First-principles data

We ran r2SCAN+U on Ca3Co2O6 [C2/c, monoclinic] and found that its electron density of states mass is 23 m_e, its effective density of conduction states at 300 K is 2.8e+21 per cm³, its distance to the next conduction band of its spin is 0.00 eV, its hole mass is 4.7 m_e, its hole density of states mass is 7.0 m_e and its effective density of valence states at 300 K is 4.7e+20 per cm³.
We ran r2SCAN on Zn2VN3 [Cmc21, orthorhombic] and found that its field gradient Vzz (Zn) is 1.95 ×10²¹ V/m², its field gradient's asymmetry (Zn) is 0.57, its quadrupole coupling size (Zn) is 5.74 MHz, its highest NQR line (Zn) is 1.63 MHz, its field gradient Vzz (V) is -2.81 ×10²¹ V/m² and its field gradient's asymmetry (V) is 0.10.
When Ta2Fe3Ga [P63/mmc, hexagonal] is calculated with r2SCAN, the volume is 13.6 Å³ per atom.
When Fm-3m HfO2(110) on R3m BaTiO3(11-20) is calculated with r2SCAN+rVV10, the work of separation is 1.88 J/m², the shortest distance across is 1.88 Å and the interface dipole is 0.458 eV.
We ran HSE06 on Ca4CdSe5 [R-3m, rhombohedral] and found that its theoretical least direct gap is 3.27 eV, its theoretical band gap with spin-orbit coupling is 2.91 eV and its theoretical least direct gap with spin-orbit coupling is 3.15 eV.
When α-cadmium diphosphide (+2% biaxial strain parallel to (100), zero out-of-plane strain) is calculated with LDA, the theoretical smallest direct gap is 1.398 eV. Experiment gives unstrained CdP2 (P43212) a band gap of 2.02 eV (single crystal, 293 K).
When Ga7Se10 [R32] is calculated with HSE06, the theoretical least direct gap is 2.59 eV and the theoretical band gap with spin-orbit coupling is 2.54 eV.
We ran vdW-DF-cx on Mg3CdZn3O7 [R3m, rhombohedral] (+2.4% biaxial strain parallel to (0001), zero out-of-plane strain) and found that its theoretical band gap is 0.76 eV.